DFT results

At the DFT (r2SCAN) level, monoclinic BaSn2F10 in C2/c shows a principal component of the electric field gradient at the barium site of -3.54 ×10²¹ V/m², an EFG asymmetry parameter η at the Ba site of 0.52, an abs(C_Q) for Ba of 20.2 MHz, a frequency of the uppermost Ba NQR line of 10.6 MHz, a principal component of the electric field gradient at the tin site of -8.36 ×10²¹ V/m² and an EFG asymmetry parameter η at the Sn site of 0.73.
According to DFT (r2SCAN), triclinic BaLaF6 in P-1 has a splitting between the top valence band and the next same-spin band of 0.01 eV and a magnitude of the VBM offset between spin channels of 0.05 eV.
According to DFT-PBEsol, tetragonal zircon bismuth vanadate in I4_1/amd (ε_biax = +2.25% in the (001) plane) has a mean atomic volume of 14.7 Å³/atom. Experimentally, unstrained BiVO4 (I41/amd) has a volume of 14.63 Å³/atom (diffraction).
According to DFT (r2SCAN), cubic TaW in Fd-3m has an incompressibility of 259 GPa.
At the r2SCAN+rVV10 level, HfZrS6 in Pm shows a distance to the convex hull of 0.0 meV per atom, a cohesive energy (E_coh) of 5.31 eV per atom, a density ρ of 4.64 g/cc and a DFT+SOC formation energy of -1.414 eV per atom.
At the DFT (r2SCAN) level, orthorhombic La3Y2Mg3(011) surface in Immm (Mg-terminated, with La and Y beneath) shows an E_vac − E_F of 3.17 eV.
At the DFT (r2SCAN) level, CoRhPt6 in P4/mmm shows an ω_p of 6.04 eV, an RMS Fermi velocity of 4.46 ×10⁵ m/s, a ρλ of 6.87 ×10⁻¹⁶ Ω m², a lowest plasma frequency ω_p of 5.62 eV, a ħω_p (max) of 6.24 eV and a resistivity–mean free path product along the best axis of 6.57 ×10⁻¹⁶ Ω m².
At the r2SCAN+rVV10 level, triclinic Ga5GeAs3Te in P1 shows a mean atomic volume of 23.9 Å³/atom.
At the DFT (r2SCAN) level, orthorhombic Ta4Mn3Fe in Pmmm shows a D(E) averaged from about 0.4 eV below to about 0.4 eV above E_F of 0.431 states/eV per atom, a spin polarization near the Fermi level of 43.34 % and a max. atomic spin moment m_s of 1.310 Bohr magnetons.
According to r2SCAN+rVV10, C4H14Br4N2Pb in P-1 has a stiffness matrix element C45 of 1.1 GPa, a stiffness matrix element C46 of -0.3 GPa and a stiffness matrix element C56 of -1.1 GPa.
According to DFT (r2SCAN), tetragonal Fr2TlF4 in I4/mmm has a principal component of the electric field gradient at the francium site of -6.73 ×10²¹ V/m², an EFG asymmetry parameter η at the Fr site of 0.00, a principal component of the electric field gradient at the thallium site of -3.32 ×10²¹ V/m² and an EFG asymmetry parameter η at the Tl site of 0.00.
At the DFT (LDA) level, orthorhombic Co3NiAu2Cu2N2 in Fmmm shows a D(E) averaged from about 0.4 eV below to about 0.4 eV above E_F of 0.881 states/eV per atom, a spin polarization near the Fermi level of -46.63 % and a max. atomic spin moment m_s of 1.056 Bohr magnetons.